DFT results

When Y1 Zn5 (P6/mmm) is measured, the volume is 17.00 Å³/atom (diffraction). r2SCAN gives Y1 Zn5 (P6/mmm) a volume of 16.5 Å³/atom.
r2SCAN+U gives Co1 Hg1 K2 O4 (C2) a volume of 16.7 Å³/atom.